{"compound": "TiGa2", "space_group": "I4/mmm", "method": "r2SCAN+SOC", "volume per atom [Å3/atom]": 16.0}
{"compound": "OZn", "space_group": "F-43m", "system": "+2.25% biaxial strain in the (001) plane", "method": "optB88-vdW", "volume per atom [Å3/atom]": 12.3, "expt.": "unstrained OZn (P63mc): volume = 11.90 Å³/atom (293 K, diffraction)"}
{"compound": "Cu2Mo3Nb7Ti6", "space_group": "P4mm", "method": "r2SCAN", "volume per atom [Å3/atom]": 16.4}
{"compound": "K2Pb2O3", "space_group": "I213", "method": "r2SCAN", "volume per atom [Å3/atom]": 21.5, "expt.": "volume = 21.31 Å³/atom (diffraction)"}
{"compound": "AgBr8", "space_group": "C2/m", "method": "vdW-DF3-opt2", "volume per atom [Å3/atom]": 29.5}
{"compound": "MgO3Si", "space_group": "C2/m", "method": "rigid-ion Morse (force field)", "volume per atom [Å3/atom]": 9.5, "expt.": "MgO3Si (Pbca): volume = 10.40 Å³/atom (diffraction)"}
{"compound": "wurtzite AlN", "space_group": "P63mc", "method": "LDA", "volume per atom [Å3/atom]": 10.2, "expt.": "volume = 10.43 Å³/atom (diffraction)"}
{"compound": "Eu2O9Sc5", "space_group": "C2/m", "method": "r2SCAN", "volume per atom [Å3/atom]": 12.3}